## monoclinic silver(II) oxide
DFT-r2SCAN results
spin polarisation of a current along its best direction: 0.0 %
largest altermagnetic splitting: 0.00 eV
mean altermagnetic splitting: 0.000 eV

## CuZn (Fd-3m, no. 227)
DFT-r2SCAN results
volume: 12.5 Å³/atom
observed: CuZn (Pm-3m): volume 12.77 Å³/atom (diffraction)

## PbLa3Te3 (C2, no. 5)
DFT-HSE06 results
computed least direct gap: 0.38 eV

## NbCo2Cu (P4/mmm, no. 123)
DFT-PBEsol results
lowest optical phonon at the zone centre (negative if imaginary): 145.3 cm⁻¹

## silicon disulfide (P2_1/c, no. 14)
r²SCAN+rVV10 results
highest vibration at Γ, without the longitudinal shift: 603 cm⁻¹
strongest Raman line between 120 and 400 cm⁻¹: 148 cm⁻¹
scattering efficiency of the strongest Raman line between 120 and 400 cm⁻¹: 204.8 10⁻⁹ per cm and steradian
scattering efficiency of all the Raman lines between 120 and 400 cm⁻¹, longitudinal ones aside: 691.6 10⁻⁹ per cm and steradian
share of the strongest Raman line between 120 and 400 cm⁻¹ in the spectrum's area: 12 %
observed: SiS2 (bulk chain structure of edge-sharing tetrahedra, Ibam): highest zone-centre phonon 630 cm⁻¹ (Raman)

## Ta3AlC (Pm-3m, no. 221)
rev-vdW-DF2 results
lowest optical phonon at the zone centre (negative if imaginary): 128.6 cm⁻¹

## sodium thioarsenate (Pmn2_1, no. 31)
DFT-r2SCAN results
hydrostatic piezoelectric coefficient: 1.6 pC/N
least principal strain coefficient in a field along the polar axis: -27.0 pC/N
largest piezoelectric shear coefficient: 58.9 pC/N
largest coupling of a shear thickness vibration: 24.9 %

## ZrMo3 (Pm-3n, no. 223)
r²SCAN+rVV10, from the optical spectrum results
plasma energy of the free electrons: 4.12 eV

## ordered ReO3-type FeZrF6
DFT-PBE results
volume: 17.3 Å³/atom

## V5O6 (C2/m, no. 12)
DFT-r2SCAN results
density: 5.30 g/cm³
energy above competing phases: -23 meV/atom
cohesive energy: 6.13 eV/atom

## Y4Sn3 (I-43d, no. 220)
a learned potential, quasi-harmonic to first order, on a structure that the potential relaxed and DFT didn't results
mean linear thermal expansion at 300 K by a learned potential: 10.0 10⁻⁶/K
mean linear thermal expansion from 300 to 1000 K by a learned potential: 10.3 10⁻⁶/K
mean Grüneisen parameter at 300 K by a learned potential: 1.43
thermal pressure coefficient at 300 K by a learned potential: 2.05 MPa/K
thermal expansion along a at 300 K by a learned potential: 10.0 10⁻⁶/K
thermal expansion along b at 300 K by a learned potential: 10.0 10⁻⁶/K

## LiCrMo2O8 (P1, no. 1)
r²SCAN+U results
energy of formation: -2.10 eV/atom